Calculated properties

Na2InBO4 (I-4) was studied in RPA@r2SCAN (remark: doubtful: it includes the strain energy of another functional's geometry), where its E_f equals -2.06 eV/atom.
VScFe2O6 (R3) was studied in r2SCAN+U (remark: the magnetic order is undecided), where its volume magnetization μ0M equals 0.89 T.
Within r2SCAN, A15 V3Sb (Pm-3n) is found to have a Drude plasma frequency of 1.8 eV, an rms electron speed at EF of 0.20 ×10⁶ m/s, an electron–phonon coupling-weighted log-average phonon energy ħω_log of 24 meV, an Allen–Dynes root-mean-square phonon frequency ω2 of 27 meV, an EPC constant λ × second moment of the phonon energy ⟨ω²⟩ of 340 meV² and a λ-weighted median phonon energy of 29 meV.
A S vacancy in In2Ag2Te3S (C2) was studied in r2SCAN+rVV10 with HSE06 band edges, where its (0/-) thermodynamic transition level above the valence band edge equals 1.01 eV and its (0/-) thermodynamic transition level below the conduction band edge equals 0.05 eV.
Within BEEF-vdW, InSb2S4Cl (C2/m) is found to have a computed direct band gap of 1.67 eV. Measurements on it find a band gap of 1.8 eV (UV-vis diffuse reflectance).
Within r2SCAN+rVV10, PdGaF6 (C2/m) is found to have an E_f of -2.07 eV/atom.
TaPt6Al (P4/mmm) was studied in r2SCAN, where its partial DOS of Ta 5d states at EF per eV and Ta atom equals 0.050, its partial DOS of Pt 5d states at EF per eV and Pt atom equals 0.18 and its partial DOS of Al 3p states at EF per eV and Al atom equals 0.092.
SnIrLa4 (C2/c) was studied in r2SCAN, where its average imaginary part of the interband relative permittivity (800–2500 nm) equals 36.